LDA predicts that tetragonal ordered Sc$_{0.5}$In$_{0.5}$N [P4/mmm, #123] (remark: doubtful) has a directionally averaged hole effective mass (harmonic mean) of 0.500 m_0. r2SCAN predicts that tetragonal BaZn(CO$_3$)$_2$ [I$\bar{4}$2d, #122] has a calculated band gap E$_g$ of 4.8 eV. r2SCAN predicts that the (001) tetragonal Pt$_4$Si surface [P4/nmm, #129] has a γ$_{surf}$ of 1.8 J/m². r2SCAN+rVV10 gives monoclinic BaSrPb [P2$_1$/m, #11] a ρ of 5.80 g/cm³ and an E$_{coh}$ of 3.15 eV atom⁻¹. r2SCAN predicts that monoclinic NaAlF$_4$ [C2, #5] has a calculated band gap E$_g$ of 7.5 eV. r2SCAN+rVV10 predicts that monoclinic KPd$_2$As$_2$ [C2/m, #12] has a cell volume per atom of 23 Å³ per atom. HSE06 gives orthorhombic AuInSe$_2$ [Pccm, #49] a calculated smallest direct band-gap energy E$_g$,dir of 2.51 eV. r2SCAN gives CdTiO3 [Pnma] a cell volume per atom of 11 Å³ per atom. Measurements on CdTiO3 (Pna21) find a volume of 11.03 Å³/atom (diffraction). r2SCAN gives monoclinic K$_4$Tl$_2$O$_3$ [C2/m, #12] a heat of formation of -1.1 eV atom⁻¹. r2SCAN predicts that YbOs2P2 [I4/mmm] has a net magnetization of 0.0 μB/atom. r2SCAN+rVV10 predicts that cubic RuTe$_2$ [Pa$\bar{3}$, #205] has a net magnetization of 0.0 μB/atom. vdW-DF-cx predicts that vacancy-ordered double perovskite Tl$_2$ZrCl$_6$ [Fm$\bar{3}$m, #225] has a cell volume per atom of 27 Å³ per atom. PBE gives Ge a density of states within about 0.4 eV of the Fermi energy of 0.043 states/eV per atom. r2SCAN with spin-orbit coupling, self-consistent predicts that MAB phase Mn2AlB2 [Cmmm] has a magnetic anisotropy energy density K calculated self-consistently with r²SCAN of 0.19 MJ/m³ and a MAE per magnetic atom (r2SCAN, self-consistent) of 0.028 meV. r2SCAN predicts that trigonal CsLiAl$_2$Sb$_2$ [P3m1, #156] has a conduction-band effective mass of 0.36 m_0. r2SCAN+rVV10 gives rhombohedral BaPb(CO$_3$)$_2$ [R3m, #160] a ρ of 5.67 g/cm³, an energy relative to competing phases of 16 meV atom⁻¹ and an E$_{coh}$ of 5.78 eV atom⁻¹.